## TmFeO3 in Pnma
r2SCAN+U results
second-order elastic constant C$_{44}$: 85.7 GPa
second-order elastic constant C$_{55}$: 89.0 GPa
second-order elastic constant C$_{66}$: 122 GPa

## C$_{24}$H$_{38}$Cu$_{4}$I$_{6}$N$_{4}$O$_{4}$ in P-1, No. 2
r2SCAN+rVV10 results
calculated minimum direct band gap: 1.60 eV
calculated band gap with SOC: 1.56 eV

## Pnma LaYO3(001) on F-43m ScNiSb(110)
r2SCAN+rVV10 results
work of separation (WoS): 2.13 J m-2
minimum distance across the interface d$_{min}$: 1.95 angstrom
interface dipole potential: -1.25 eV

## AlAs$_{1-x}$Sb$_{x}$ (x = 0.0625)–Al$_{x}$Ga$_{1-x}$As (x = 0.75) heterointerface, (001) orientation, at the in-plane lattice constant of GaAs
HSE06 + spin-orbit coupling results
ΔE$_{c}$ (Al$_{0.75}$Ga$_{0.25}$As relative to AlAs$_{0.9375}$Sb$_{0.0625}$): 0.164 eV
ΔE$_{v}$ (AlAs$_{0.9375}$Sb$_{0.0625}$ relative to Al$_{0.75}$Ga$_{0.25}$As): 0.019 eV
calculated E$_{g}$(AlAs$_{0.9375}$Sb$_{0.0625}$): 1.778 eV
calculated E$_{g}$(Al$_{0.75}$Ga$_{0.25}$As): 1.961 eV

## PdB$_{2}$S$_{4}$O$_{16}$ in P-1, No. 2
r2SCAN+rVV10 results
cell volume per atom: 12.2 A^3/atom

## HgMo$_{2}$Te$_{2}$Se$_{2}$ in P-3m1, No. 164
r2SCAN+rVV10 results
remark: with spin-orbit coupling
ΔE vs. competing phases: 51 meV/atom

## ZnIn$_{2}$TeSe$_{3}$ in P1, No. 1, holes
HSE06 + spin-orbit coupling results
S (900 K, doping 1e+18 cm⁻³): 614 μV/K
S (900 K, doping 1e+19 cm⁻³): 418 μV/K
S (900 K, doping 1e+20 cm⁻³): 236 μV/K
S (900 K, doping 1e+21 cm⁻³): 107 μV/K

## WSe$_{2}$(0001) on a NaYS$_{2}$(10-14) substrate
r2SCAN+rVV10 with HSE06 band edges results
ΔE$_{v}$ (WSe$_{2}$ relative to NaYS$_{2}$): 0.724 eV
ΔE$_{c}$ (WSe$_{2}$ relative to NaYS$_{2}$): -1.04 eV

## Mg2CdSb2 in P42/nmc
HSE06 results
calculated minimum direct band gap: 1.36 eV

## Bi$_{2}$MnSe$_{4}$ in C2/m, No. 12
r2SCAN+rVV10 results
second-order elastic constant C$_{44}$: 32.8 GPa
second-order elastic constant C$_{55}$: 25.2 GPa
second-order elastic constant C$_{66}$: 11.7 GPa
second-order elastic constant C$_{15}$: -7.0 GPa
second-order elastic constant C$_{25}$: 4.9 GPa
second-order elastic constant C$_{35}$: 2.2 GPa

## orthorhombic AgGaS$_{2}$
r2SCAN results
average self-force constant of Ag: 47 N/m
average self-force constant of Ga: 176 N/m
average self-force constant of S: 148 N/m

## MgCo$_{3}$Zn$_{2}$ in P-62m, No. 189
r2SCAN results
site magnetic moment (max.): 1.83 μ_B
μ$_{0M}$: 0.76 T
modulus of the electron spin polarization P(E$_{F}$): 67 %
lowest energy among non-FM spin configurations, referenced to FM: 21 meV per magnetic atom

## Y3C2 in P-3m1
r2SCAN+rVV10 results
single-layer strain on separation from the parent crystal: 0.0 %
layer-to-layer distance in the crystal: 9.23 angstrom
nearest atom-pair distance across the interlayer gap: 4.31 angstrom

## AgNb2O6 in P21/c
r2SCAN results
mean Ag spin moment together with the spin it induces in its surroundings: 0.79 μ_B

## La2Al in Pnma
r2SCAN results
lightness (L*): 83
CIELAB a*: 0.00
CIELAB yellow-blue coordinate b*: -1
CIELAB chroma: 1

## C$_{13}$H$_{12}$Br$_{2}$N$_{2}$OZn in P-1, No. 2
r2SCAN+rVV10 results
calculated band gap: 2.51 eV

## C6H4N4O2Zn in P212121
r2SCAN+rVV10 results
mean Bader effective charge Q$_{B}$ of Zn: 1.34 e
mean Bader effective charge Q$_{B}$ of C: 0.47 e
mean Bader effective charge Q$_{B}$ of O: -1.27 e
mean Bader effective charge Q$_{B}$ of N: -0.51 e
mean Bader effective charge Q$_{B}$ of H: 0.11 e

## Ti$_{4}$CN in P2/m, No. 10
r2SCAN results
(ρλ)_max (worst transport axis): 15.4 ×10⁻¹⁶ Ω m²
transport spin polarisation: 19 %

## Ca$_{3}$Bi$_{2}$ in P-3m1, No. 164
r2SCAN+rVV10 results
lattice vibrational free energy at 50 K: 20 meV/atom
lattice vibrational free energy at 100 K: 13 meV/atom
lattice vibrational free energy at 200 K: -15 meV/atom
lattice vibrational free energy at 298 K: -55 meV/atom
lattice vibrational free energy at 600 K: -221 meV/atom
lattice vibrational free energy at 1000 K: -501 meV/atom

## MgPd3 in P63/mmc
r2SCAN results
avg. Bader vol. (Mg): 5.4 Å3
avg. Bader vol. (Pd): 18.6 Å3

## alpha-nitrogen (N)
DD-RSH-CAM results
calculated band gap: 15.33 eV
experiment: N2 (Pa-3): optical gap = 8.5 eV (film, 6 K, VUV absorption)

## ordered CsYbSb$_{0.5}$P$_{0.5}$ in P4mm, No. 99
r2SCAN+rVV10 results
centroid of the occupied Sb 5s PDOS (E$_{F}$ = 0): -9.33 eV
per-atom electron population of the occupied Sb(5p) states: 4.2
centroid of the occupied Sb 5p PDOS (E$_{F}$ = 0): -2.49 eV
per-atom electron population of the occupied P(3p) states: 4.2
centroid of the occupied P 3p PDOS (E$_{F}$ = 0): -2.75 eV

## CaLaRu2Sn2 in P4mm, +4.5% biaxial strain in the (001) plane, other dimensions held
PBEsol results
softest optical mode frequency at q = 0 (negative if unstable): 67.57 cm-1

## CaFeGaO$_{4}$ in Cmcm, No. 63, at a temperature of 600 K
r2SCAN+U results
median phonon MFP for thermal transport: 16 nm
median group velocity of heat-carrying phonons: 3.4 km/s
median lifetime of heat-carrying phonons: 4.1 ps